Compound  Symmetry  System  experimental value  Functional  Remark  Result
MoSeS  C2/m  sheet, 1 layer  -  PBE+D3(BJ)  -  cleavage energy 0.53 J/m2
KPrS4Si  P2_1  -  -  hybrid DFT (HSE06)  4f levels left out  calculated smallest direct gap 3.67 eV
Ge3Hf3NbTc2  Amm2  -  -  r²SCAN with the coupling to phonons  -  linear specific heat coefficient at the r2SCAN level 29.81 mJ/(mol K²)
ZrSi2N4  Fd-3m  -  -  DFT (PBEsol)  -  atomic volume 10.0 A^3/atom
Au2Y  I4/mmm  -  -  r²SCAN with the coupling to phonons  -  linear specific heat coefficient at the r2SCAN level 2.96 mJ/(mol K²)
ε-zirconium dihydride  -  -  density = 5.6 g/cm³ (298 K), cohesive energy = 4.19 eV per atom  DFT (r2SCAN)  -  ρ_calc 5.64 g/cc; energy relative to the most stable decomposition products -58 meV per atom; cohesive energy 4.09 eV per atom; DOS at the Fermi level 0.18 per eV per atom
Fe2CuNi  P4/mmm  (110) surface, 7.1 Å film  -  vdW-DF-cx  -  WF 4.62 eV
AlB2-type magnesium diboride  -  -  resistivity = 14.4 μΩ cm (polycrystal, 300 K, fully dense, minor MgO, four-probe), resistivity = 16 μΩ cm (single crystal, 270 K, approximate), electron–phonon coupling constant = 0.89 (polycrystal, 87.7% dense, by McMillan's formula, McMillan formula with Tc = 39 K)  DFT (PBEsol)  doubtful  ρ_ab (phonon-limited, 300 K) 5.988 uOhm cm; c-axis electron-phonon resistivity at 300 K 5.477 uOhm cm; electron-phonon coupling constant λ 0.600
Al4I3La8Ni4  P-6m2  -  -  PBEsol, quasi-harmonic to first order  -  average linear thermal expansion coefficient at 300 K (PBEsol) 12.8 10⁻⁶/K; PBEsol mean coefficient of linear thermal expansion (CLTE) between 300 and 1000 K 12.7 10⁻⁶/K; PBEsol Grüneisen parameter γ at 300 K 0.96
CaZnOS  P63mc  -  band gap = 3.7 eV (hexagonal)  hybrid DFT (HSE06)  -  calculated smallest direct gap 4.04 eV
NaOs2O2Br6  Immm  -  -  DFT (r2SCAN)  -  optical transmission window width above the lowest-energy plasmon 3.08 eV; width of the photon-energy range with indefinite permittivity 0.94 eV; C* value in CIELAB colour space 1; perceptual lightness L* 64; redness (a*) 1; CIELAB b* 1
As2O8PbZr  I-4  -  -  DFT (r2SCAN)  -  net magnetic moment μ 0.00 μ_B/atom
Cl6NaTi2  P-31m  -  -  rev-vdW-DF2  -  ΔH_f -1.76 eV per atom
Lu2O2Te  I4/mmm  -  -  DFT (r2SCAN)  -  static dielectric constant 26.9
A15 V3Ir  Pm-3n  -  volume = 13.70 Å³/atom (diffraction)  PET-OMAD-S (machine-learned potential)  -  atomic volume 13.2 A^3/atom
ClF2Na  P3_121  -  -  DFT (r2SCAN)  -  shear modulus 5.7 GPa; Young modulus 16 GPa
Ir3Si  Pm-3m  lattice parameters set to Ni3Si values  -  DFT (r2SCAN)  doubtful  ⟨v_F⟩ 4.070 10⁵ m/s
BaVO3  P4mm  -  -  r²SCAN+U  -  ρ_calc 6.16 g/cc; energy relative to the most stable decomposition products 96 meV per atom
LaNaO4V  P4/nmm  -  -  r²SCANh  -  calculated smallest direct gap 2.34 eV; ρ_calc 5.17 g/cc
TlScS2  P63/mmc  -  -  r²SCAN+rVV10  -  lowest zone-center optical phonon frequency 35 cm-1; maximum zone-center phonon frequency without the nonanalytic correction 373 cm-1
ordered AlP0.2As0.8  R3m  -  -  DFT (r2SCAN)  -  hole effective mass (harmonic mean over directions) 0.307 mₑ
Hf2S6Zr  C2/m  2D sheet, 1-layer  -  PET-OMat-S+D3(BJ) (machine-learned potential)  -  cleavage energy 0.41 J/m2
Ca2CoO6Te  P2_1/c  -  -  r²SCAN+rVV10  -  transport spin polarization for the optimal current direction 0.0 %; maximum altermagnetic spin splitting 0.00 eV; avg. altermagnetic splitting ΔE_avg 0.000 eV; stabilization energy of the best altermagnetic state over the best non-altermagnetic state -6.5 meV per magnetic atom
NaOH·2H2O  I4mm  -  -  r²SCAN+rVV10  -  net magnetic moment μ 0.00 μ_B/atom
Cu4F2P4Sr3  I4/mmm  -  -  DFT (r2SCAN)  -  ratio of the second-smallest to the smallest plasma frequency 11.2
Lu2NiSn6  Cmmm  -  -  r²SCAN+rVV10, from the optical spectrum  -  Drude plasma frequency 4.76 eV
In4O7V2  P-3m1  -  -  PBE+U  -  maximum spin magnetic moment on a single atom 0.000 μB
CsIrO4  Pbcm  -  -  hybrid DFT (HSE06)  -  calculated E_g 0.00 eV
MgIr2Ga  Fm-3m  -  -  phonons alone in r²SCAN, at 300 K  -  r2SCAN electron mean free path at 300 K 39.2 nm
Co4LaMn  Cmmm  -  -  DFT (r2SCAN)  -  ρ_calc 7.68 g/cc; cohesive energy 4.37 eV per atom; DOS at the Fermi level 0.70 per eV per atom
NaYFe2O4  C2/m  -  -  r²SCAN+U  -  atomic volume 13.1 A^3/atom
CuPt-ordered Ga2AsP  R3m  -  -  DFT (r2SCAN)  -  ρ_calc 4.74 g/cc; energy relative to the most stable decomposition products 10 meV per atom; cohesive energy 3.46 eV per atom